Simulation summary

With r²SCAN, we obtain for monoclinic ruthenium(IV) oxide (RuO$_2$) in C2/m, monoclinic an average volume per atom of 11.1 Å³ per atom. In experiments on RuO2 (P42/mnm), the volume is 10.46 Å³/atom (diffraction).

With r²SCAN, we obtain for Ba2MgZn in P4/mmm an average volume per atom of 37.9 Å³ per atom.

With r²SCAN, we obtain for monoclinic Al2 Cl1 Ga1 Na4 O12 Si3 in Cc, monoclinic an average volume per atom of 15.3 Å³ per atom.

Calculations on monoclinic Ba1 Be2 F8 Zn1 in C2/m, monoclinic with r²SCAN yield an average volume per atom of 13.5 Å³ per atom.